Simulation summary

Formula	Symmetry	Method	Result	experimental value
cubic nickel monoboride	P213, no. 198	r2SCAN meta-GGA	D_calc 7.25 g/cc; cohesive energy 5.46 eV atom⁻¹; N(EF) 0.22 per eV per atom	NiB (CrB type, Cmcm): density = 7.13 g/cm³
cubic CdIn3Sb4	P-43m, no. 215	r2SCAN meta-GGA	formation enthalpy -0.16 eV atom⁻¹	-
orthorhombic Cs2LiVS4	Fddd, no. 70	GGA-PBE	formation enthalpy -1.22 eV atom⁻¹	-
orthorhombic potassium thioantimonate	Fmm2, no. 42	r2SCAN+rVV10	mean atomic volume 28.2 Å3/atom	K3SbS4 (Cmc21): volume = 29.12 Å³/atom (diffraction)